Within HSE06, monoclinic Tl2NiPu3O12 (space group C2/m) is found to have a calculated band gap of 2.13 eV.
monoclinic Rb2BaNb2O7 (space group C2/m) was studied in r2SCAN, where its calculated band gap equals 2.18 eV.
Within HSE06, Ga2Al7As9 (space group P63cm) is found to have a calculated band gap of 2.22 eV.
orthorhombic RbKReH9 (space group Pnma) was studied in HSE06, where its calculated band gap equals 6.29 eV.
Within WC, K2MnGeF6 (space group R-3) (-1% biaxial strain in the (0001) plane) is found to have a calculated band gap of 2.22 eV.
monoclinic HfZrTiSe6 (space group Cm) was studied in LDA, where its calculated band gap equals 0.00 eV.
In experiments on NaYbS2 (R-3m), the band gap is 2.7 eV (optical absorption). Within HSE06, rhombohedral NaYbS2 (space group R-3m) is found to have a calculated band gap of 2.24 eV.
hexagonal Cs2TiGe3O9 (space group P63/m) was studied in HSE06, where its calculated band gap equals 4.93 eV.
Within GW (G0W0@r²SCAN), monoclinic YZnF5 (space group C2/c) is found to have a calculated band gap of 9.77 eV.
Within HSE06, orthorhombic Li2GeTe3 (space group Cmc21) is found to have a calculated band gap of 1.48 eV.
rhombohedral Co3NiAlGe3 (space group R3) was studied in HSE06, where its calculated band gap equals 0.00 eV.
triclinic C18H19NO (space group P-1) was studied in r²SCAN+rVV10, where its calculated band gap equals 3.44 eV.